Simulation summary

formula, symmetry, case, functional, result, experiment
stishovite (SiO2), "P4_2/mnm, no. 136", under an applied pressure of 8 GPa, DFT (PBEsol), θD from the mean sound velocity 1191 K, "SiO2 (stishovite, P42/mnm) at ambient pressure: Debye temperature = 1152 K (298 K)"
alpha-Ga2O3, R-3c, at 12 GPa, PET-OMAD-S (machine-learned potential), cell volume per atom 9.2 Å^3/atom, "Ga2O3 (C2/m) at ambient pressure: volume = 10.44 Å³/atom (273 K, diffraction)"
tetragonal HfSiC2, "P-4m2, no. 115", -1% biaxial strain parallel to (001), DFT (PBEsol), K0 183 GPa, -
trigonal CaZn2Sb2, "P-3m1, no. 164", -, SevenNet-0 (machine-learned potential), cell volume per atom 26.3 Å^3/atom, volume = 25.50 Å³/atom (diffraction)
trigonal GaBPSb, "P3m1, no. 156", +2% biaxial strain parallel to (0001), GLLB-SC, electron effective mass m* 0.26 m_0, -
rhombohedral NaTaP2, "R-3m, no. 166", -, BLYP, electronic DOS in a window of about ±0.2 eV centered on the Fermi energy 0.304 states/eV per atom; ⟨vF⟩ 5.173 10⁵ m/s, -
orthorhombic LaCrO4F, "Pnma, no. 62", -, BEEF-vdW, cell volume per atom 17.1 Å^3/atom, -
cubic Na2Sn2O3, "I2_13, no. 199", compare: mixture, RPBE against the same mixture, E_RPBE(compound) − E_RPBE(competing-phase mixture) 62 meV/atom, -
BaZrTeSe2, Pnma, -, r2SCAN+D3, crystal density 5.73 g/cc; E_compound − E_competing phases 5 meV/atom, -
tetragonal Mn2Zr5N8, "I4/mmm, no. 139", -, r2SCAN meta-GGA, theoretical electronic band gap 0.00 eV, -
hexagonal Ag6MnO4, "P6_3mc, no. 186", at the lattice parameters of Na6MnO4, r2SCAN meta-GGA, highest spin moment of any atom 1.831 μ_B, -
Ca4Ga2As2S3, R-3m, -, DFT (PBEsol), crystal density 3.67 g/cc, -